DFT results

1. film of MgCu2(111) on BaTiF6(11-20): r2SCAN+rVV10 (remark: this method failed a lab check: work of separation) ideal work of separation (W_sep) 0.85 J m-2
2. Ni3Mo2Al (space group P4/mmm, tetragonal): MACE-MPA-0 (machine-learned potential) lowest zone-centre optic mode frequency (negative when imaginary) 93.44 cm⁻¹
3. Ag2Cu2F5 (space group Cm, monoclinic): DFT (r2SCAN) calculated band gap of the insulating spin channel 0.77 eV
4. Sr2Au3Zn4Bi (space group P-4m2): DFT (r2SCAN) reflectance at 450 nm 64 %, reflectance at 550 nm 62 %, reflectance at 633 nm 62 %, reflectance at 650 nm 63 %
5. AgCuHgSiS4 (space group I-4, tetragonal): DFT (r2SCAN) Si–S nearest-neighbor distance 2.15 Å, Cu–S nearest-neighbor distance 2.29 Å, Ag–S nearest-neighbor distance 2.53 Å, Hg–S nearest-neighbor distance 2.60 Å
6. BaBiSe2F (space group P4/nmm, tetragonal), under uniaxial strain of +1.5% in the [110] direction: DFT-PBEsol strain energy 1.527 meV per atom, applied uniaxial stress (σ > 0 for tension) 1.236 GPa
7. Co2FeSi (space group P4/mmm, tetragonal): DFT (r2SCAN) cell volume per atom 11.0 Å3/atom
8. Hg3RuF6 (space group P-31m, trigonal): DFT (r2SCAN) density of states at the Fermi level 0.18 per eV per atom
9. CaAl2Si2-type BaCd2As2: hybrid DFT (HSE06) calculated smallest direct gap 0.99 eV; vs experiment: band gap 0.73 eV (powder, photoluminescence)
10. Cd5Zn2Se7 (space group Cm, monoclinic), As substituting for Se (site 1 of 7), 1 of 21 replaced: hybrid DFT (HSE06) substitutional energy 2.42 eV
11. CuV2F12 (space group P-1, triclinic): r2SCAN+rVV10 and HSE06 optical permittivity ε_opt 2.66, ε_ionic 3.31, refractive index 1.63, double refraction 0.036, reflectance in the transparent region below the gap 0.057, αel 15.2 Å³ per formula unit
12. ordered NaMgSb0.5As0.5 (space group P4/nmm, tetragonal), periodic 2/2 multilayer: r2SCAN+rVV10 ΔEf -0.70 eV per atom
13. RbNb2PS10 (space group Pc, monoclinic), temperature: 300 K: DFT (r2SCAN) lattice thermal conductivity κL 0.53 W/(m·K), lattice thermal conductivity without isotope scattering 0.54 W/(m·K), lattice thermal conductivity at a grain size of 100 nm 0.50 W/(m·K), lattice component of thermal diffusivity 0.37 mm²/s, volumetric specific heat at constant volume 1.43 MJ/(m³ K), heat-capacity-weighted anharmonic linewidth-to-frequency ratio in percent 3.8
14. La2CuInSe4 (space group Cmcm, orthorhombic): r2SCAN+rVV10 (remark: has imaginary modes; without LO-TO splitting) top zone-centre optical mode 206 cm⁻¹
15. LuMoO4Br (space group P-1, triclinic): DFT (r2SCAN) bandgap pressure coefficient αP -10.9 meV/GPa, calculated volume deformation potential of the band gap aV 0.67 eV, calculated slope of the minimum direct gap vs. ln(V/V0) 0.75 eV, hydrostatic bulk modulus 61.8 GPa
16. copper metaborate (space group I-42d, tetragonal): DFT (r2SCAN) convex hull distance ΔE_hull 0.0 meV per atom, cohesive energy 6.04 eV per atom, mass density 4.01 g/cm³; vs experiment: density 3.859 g/cm³ (298 K)
17. Cd2AsBr (space group I-42d): DFT-PBEsol lowest zone-centre optic mode frequency (negative when imaginary) 28.82 cm⁻¹
18. chalcopyrite copper gallium sulfide: DFT-PBEsol isotropic shear modulus 38.3 GPa, aggregate Young's modulus 100 GPa, isotropic Poisson ratio ν 0.310, stiffness matrix element C11 119 GPa, stiffness matrix element C12 71.7 GPa, stiffness matrix element C13 72.5 GPa
19. Sr2AgAuNi2Si4 (space group C222): SevenNet-l3i5 (machine-learned potential) lowest zone-centre optic mode frequency (negative when imaginary) 47.66 cm⁻¹
20. ordered Ta3W1.5Mo0.5 (space group P2_1/m, monoclinic): DFT (r2SCAN) ΔEf -0.09 eV per atom
21. Ti4Zn5Ga2 (space group P2/m, monoclinic): DFT (r2SCAN) ΔEf -0.26 eV per atom
22. C2H6MnO6P2 (space group P-1, triclinic): r2SCAN+rVV10 conduction-band effective mass 10.00 m₀
23. Rb2Cu3FeF12 (space group C2/m, monoclinic): r2SCAN+U cell volume per atom 14.8 Å3/atom
24. LaP5 (space group P21/m): DFT (r2SCAN) max. polar LO freq. 496 cm⁻¹
25. SrYCuTe2Se (space group Cmcm, orthorhombic), negative charge carriers (e⁻): HSE06 with spin–orbit coupling maximum PF/τ at 300 K 3.2 ×10¹⁰ W/(m K² s), maximum PF/τ at 600 K 8.8 ×10¹⁰ W/(m K² s), maximum PF/τ at 900 K 16 ×10¹⁰ W/(m K² s)
26. ilmenite-type zinc metagermanate: hybrid DFT (HSE06) cell volume per atom 9.9 Å3/atom
27. beta-K2SO4-type barium orthosilicate: r2SCAN+U ΔSCF, scaled to measurement estimated energy of the first Ce³⁺ 4f–5d absorption band 3.79 eV
28. MgHgTe2 (space group Pmn21): r2SCAN+rVV10 ΔEf -0.58 eV per atom
29. Sc2AgZn6 (space group P6/mmm, hexagonal): DFT (r2SCAN) ε2^inter(3 eV) 17, ε2^inter(5 eV) 7.0
30. orthorhombic strontium plumbate (space group Pnma, orthorhombic): DFT (r2SCAN) ε(0) 21.3
31. Y4ScS5 (space group I4/mmm, tetragonal): DFT (r2SCAN) second-order elastic constant C11 164 GPa, second-order elastic constant C12 106 GPa, second-order elastic constant C13 29.5 GPa, second-order elastic constant C33 245 GPa, second-order elastic constant C44 28.4 GPa, second-order elastic constant C66 106 GPa
32. HfRuP (space group Pnma, orthorhombic): DFT (r2SCAN) mean imaginary part of the interband dielectric function from 800 to 2500 nm 20